| crystal | symmetry | system | measured | method | remark | result |
|---|---|---|---|---|---|---|
| cubic AlPt<sub>3</sub> | - | - | - | HISS+SOC | - | volume 14.4 Å^3/atom |
| monoclinic C<sub>2</sub>H<sub>5</sub>N<sub>3</sub>O<sub>3</sub> | Cc, no. 9 | P = 4 GPa | C2H5N3O3 (Cc) at ambient pressure: volume = 8.42 Å³/atom (77 K, diffraction) | rVV10 | - | volume 7.3 Å^3/atom |
| monoclinic Cu<sub>2</sub>HgSeSiTe<sub>3</sub> | Cm, no. 8 | Si vacancy (V<sub>Si</sub>) | - | r2SCAN+rVV10 with HSE06 band edges | further charges may be stable | unpaired-spin count for q = +2 0.00; unpaired-spin count for q = 0 0.00; unpaired-spin count for q = -3 1 |
| tetragonal scandium chromium indium carbide (Sc<sub>2</sub>CrInC) | P4/mmm, no. 123 | - | - | r²SCAN | - | bulk modulus B<sub>0</sub> 107 GPa |
| velikite (Cu<sub>2</sub>HgS<sub>4</sub>Sn) | - | Hg vacancy (V<sub>Hg</sub>), in the growth regime where the defect forms most readily | - | r2SCAN with HSE06 band edges | further charges may be stable | defect formation energy ΔH<sub>D</sub>,q (q = 0, E<sub>F</sub> = E<sub>V</sub>) 1.95 eV; defect formation energy ΔH<sub>D</sub>,q (q = -1, E<sub>F</sub> = E<sub>V</sub>) 1.98 eV; defect formation energy ΔH<sub>D</sub>,q (q = -2, E<sub>F</sub> = E<sub>V</sub>) 2.12 eV |
| rhombohedral MgNi<sub>4</sub>Al<sub>3</sub> intermetallic | R-3m, no. 166 | - | - | r²SCAN | - | electronic density of states at the Fermi level N(E<sub>F</sub>) 0.45 per eV per atom |
| YScC | P2/m | +0.8% uniaxial strain along [010] | - | GGA-PBEsol | - | DOS near E<sub>F</sub> (about ±0.2 eV) 0.920 states/eV per atom; strain energy 0.665 meV/atom; longitudinal stress in uniaxial tension (+) or compression (−) 1.101 GPa |
| wurtzite SeZn | P6<sub>3</sub>mc, no. 186 | Co substituting for Zn (Co<sub>Zn</sub>) | - | r2SCAN with HSE06 band edges | - | E(0/-) - E<sub>VBM</sub> 2.18 eV; E<sub>CBM</sub> - E(0/-) 0.27 eV |
| rhombohedral francium rubidium iodide (FrRbI<sub>2</sub>) | R-3m, no. 166 | - | - | HSE | - | calculated direct gap E<sub>g</sub>^dir 4.69 eV; calculated E<sub>g</sub> (with SOC) 4.33 eV; calculated min. direct gap (incl. SOC) 4.33 eV |
| tetragonal BaCaAu<sub>2</sub> intermetallic | P4/mmm, no. 123 | (1 1 0) surface, 5.3 Å slab | - | AM05 | - | DOS near E<sub>F</sub> (about ±0.2 eV) 0.619 states/eV per atom |
| cubic Ga<sub>4</sub>GeS<sub>4</sub> | Pa-3, no. 205 | - | - | Boltzmann equation in r2SCAN+rVV10 | - | fraction of the phonon thermal conductivity carried by interband tunneling at 300 K (r2SCAN BTE) 3.35 %; κ<sub>L</sub> anisotropy (max/min) at 300 K from the r²SCAN phonon BTE 1.00; lowest principal lattice thermal conductivity at 300 K from the phonon Boltzmann equation with r2SCAN force constants 8.79 W/(m·K); mean relative spectral width of the phonon modes at 300 K from Boltzmann transport theory at the r²SCAN level 0.61 %; average lattice thermal conductivity at 300 K (r2SCAN+rVV10) 8.79 W/(m·K) |
| monoclinic P<sub>2</sub>SSe<sub>2</sub> | C2/m, no. 12 | P = 0.5 GPa | - | DFT-LDA | doubtful: the gap is so narrow that the bands may be crossed or inverted | calculated minimum direct energy gap 0.381 eV |
| AgCu3Au3In | P-6m2 | at 6 GPa | - | optPBE-vdW | - | DOS near E<sub>F</sub> (about ±0.2 eV) 0.225 states/eV per atom |
| fluorite-type AuGa<sub>2</sub> | - | - | - | HSE | - | polycrystalline shear modulus G 19.6 GPa; polycrystalline Young's modulus E 54.2 GPa; Poisson's ratio of a randomly oriented polycrystal 0.380; single-crystal elastic constant C11 91.9 GPa; single-crystal elastic constant C12 66.8 GPa; single-crystal elastic constant C13 66.8 GPa |
| cubic DyBe<sub>13</sub> intermetallic | Fm-3c, no. 226 | - | - | r²SCAN | - | bulk modulus B<sub>0</sub> 115 GPa |
| cubic C<sub>6</sub>CdFeFr<sub>2</sub>N<sub>6</sub> | Fm-3m, no. 225 | - | - | r2SCAN + spin-orbit coupling | - | r2SCAN gap with SOC 4.52 eV |
| monoclinic Ag<sub>5</sub>Al<sub>6</sub> intermetallic | C2/m, no. 12 | - | - | r²SCAN | - | density 6.43 g/cc; energy relative to competing phases 53 meV/atom; E<sub>coh</sub> 3.25 eV per atom; density of states at the Fermi energy 0.31 per eV per atom |
| orthorhombic CdGeLi<sub>2</sub>Se<sub>2</sub>Te<sub>2</sub> | Fmm2, no. 42 | - | - | DFT-LDA | doubtful | hole conductivity effective mass (directional harmonic mean) 0.710 m_0 |
| Cd2(SO4)(OH)2 | C2/c | C on O's site, site 8f at 0.11 0.42 0.41 | - | r2SCAN with HSE06 band edges | - | E(2+/+) - E<sub>VBM</sub> 2.24 eV; E<sub>CBM</sub> - E(2+/+) 2.34 eV; E(-/2-) - E<sub>VBM</sub> 4.05 eV; E<sub>CBM</sub> - E(-/2-) 0.52 eV |
| ScNi4Ga | F-43m | - | - | r²SCAN | - | nearest-neighbour spacing d(Ni–Ni) 2.35 Å; shortest Ni–Ga bond length 2.78 Å; shortest Sc–Ni bond length 2.78 Å |
| K2Li2ThTe4 | C2/m | - | - | r2SCAN+rVV10 | - | energy above the hull (EAH) 3 meV/atom; E<sub>coh</sub> 3.75 eV per atom; density 4.72 g/cc; formation energy E<sub>f</sub> calculated with spin–orbit coupling (SOC) -1.366 eV per atom |
| monoclinic Pb<sub>4</sub>SSe<sub>2</sub>Te | Cm, no. 8 | - | - | GFN1-xTB (tight binding) | without LO-TO splitting | maximum zone-center phonon frequency (no LO-TO splitting) 249 cm⁻¹ |
| tetragonal Mg<sub>2</sub>SSe | P-4m2, no. 115 | 3:3 superlattice | - | r²SCAN | - | mean phonon thermal conductivity κ<sub>ph</sub> at a temperature of 300 K 14.75 W/(m·K); κ<sub>lat</sub> ⊥ c at 300 K 17.62 W/(m·K); lattice thermal conductivity parallel to c (300 K) 9.017 W/(m·K); mean κ<sub>lat</sub> of the monoisotopic crystal at T = 300 K 15.70 W/(m·K) |
| In2AlN2P | P3m1 | - | - | PET-OMAD-S (machine-learned potential) | - | G<sub>H</sub> 37.52 GPa; aggregate Young's modulus Y (VRH) 101.0 GPa; single-crystal elastic constant C11 156.8 GPa; single-crystal elastic constant C12 82.90 GPa; single-crystal elastic constant C13 72.82 GPa; single-crystal elastic constant C33 214.0 GPa |
| hexagonal molybdenum gallium aluminum carbide (Mo<sub>4</sub>GaAlC<sub>2</sub>) | P-6m2, no. 187 | - | - | r²SCAN | metallic, and in good metals electrons carry most of the heat | K/G 1.77; P-wave velocity V<sub>P</sub> 6.70 km/s; transverse speed of sound 3.80 km/s; mean acoustic wave velocity 4.23 km/s; θ<sub>D</sub> 532 K; theoretical minimum κ<sub>L</sub> 1.4 W/(m·K) |
| rhombohedral LaNi<sub>2</sub>RhGa<sub>4</sub> intermetallic | R-3m, no. 166 | - | - | r²SCAN | metallic, and in good metals electrons carry most of the heat | K/G 2.11; P-wave velocity V<sub>P</sub> 4.78 km/s; transverse speed of sound 2.58 km/s; mean acoustic wave velocity 2.88 km/s; θ<sub>D</sub> 335 K; theoretical minimum κ<sub>L</sub> 0.85 W/(m·K) |
| SrIn2O4 | Pnma | interstitial H | - | r2SCAN with HSE06 band edges | - | E(+/0) - E<sub>VBM</sub> 3.44 eV; E<sub>CBM</sub> - E(+/0) 0.02 eV |
| rhombohedral zirconium sulfide (Zr<sub>2</sub>S<sub>3</sub>) | R-3, no. 148 | - | - | r²SCAN | - | elastic tensor component C<sub>15</sub> 3.1 GPa |
| orthorhombic Al<sub>2</sub>As<sub>3</sub>B<sub>4</sub>N<sub>3</sub> | Amm2, no. 38 | - | - | LAK | doubtful: it includes the strain energy of another functional's geometry | E<sub>f</sub> -0.18 eV per atom |
| orthorhombic calcium gallium oxide (CaGa<sub>2</sub>O<sub>4</sub>) | Pna2<sub>1</sub>, no. 33 | n-type carriers | - | r2SCAN + spin-orbit coupling | - | S (300 K, doping 1e+18 cm⁻³) -366 μV K⁻¹; S (300 K, doping 1e+19 cm⁻³) -180 μV K⁻¹; S (300 K, doping 1e+20 cm⁻³) -53 μV K⁻¹ |
| MnP-type IrSi | Pnma | neutral Ir vacancy, Ir-rich | - | r²SCAN | - | unrelaxed defect formation energy 2.31 eV; change in net magnetic moment 0.0 μ_B |
| cubic Si(100) with a rhombohedral LiCoO2(10-14) overlayer | - | - | - | r2SCAN+rVV10 | - | interfacial work of separation 2.02 J/m²; shortest distance across the interface 1.70 Å; interfacial dipole shift -0.795 eV |